Calculated properties

Q: What does DFT (r2SCAN) give for Sr4N2Se (space group Cmcm)?
A: The r2SCAN Eg w/o SOC is 0.74 eV.

Task: estimate the B3LYP result for chalcopyrite copper gallium telluride (after r2SCAN+rVV10 structural relaxation).
Answer: calculated band gap 1.57 eV
Measurements on CuGaTe2 (I-42d) find a band gap of 1.24 eV (at about 300 K).

Q: What does BLYP give for a HfZrBi(010) slab (space group Pnma) (film thickness 7.8 Å)?
A: The electron work function is 2.81 eV.

Task: estimate the r2SCAN + spin-orbit coupling result for TiFeNiIr (space group Pmmm).
Answer: μ₀M_spin 0.61 T

Q: What does DFT (PBEsol) give for ordered CsSn0.5Ge0.5I3 (space group Fm-3m) (superlattice period 1 + 1)?
A: The volumetric mass density is 4.712 g/cm³, the average nearest-neighbour interatomic distance is 3.200 angstrom, the unit-cell edge length a is 11.98 angstrom, the avg. distance from Ge to its 3 NNs is 2.924 angstrom and the avg. distance from Sn to its 3 NNs is 3.064 angstrom.

Q: What does r2SCAN+rVV10 give for Sr3Al2As4 (space group C2/c) (at 300 K)?
A: The cubic force at classical thermal amplitudes (% of harmonic) is 19, the 100 × τ_4ph⁻¹/τ_total⁻¹ for heat-carrying modes is 10 and the tunnelling contribution as a percentage of thermal conductivity is 9.

Task: estimate the rVV10 result for alpha-beryllium sulfate.
Answer: formation enthalpy -1.88 eV per atom
When BeSO4 (I-4) is measured, the formation enthalpy is -1200.8 kJ/mol, or -2.0742 eV/atom (tetragonal, 298 K).

Task: estimate the PET-OMat-S (machine-learned potential) result for AgAuSn2 (space group P4/mmm).
Answer: stiffness matrix element C11 55.07 GPa, stiffness matrix element C12 55.29 GPa, stiffness matrix element C13 54.85 GPa, stiffness matrix element C33 79.80 GPa and stiffness matrix element C44 2.95 GPa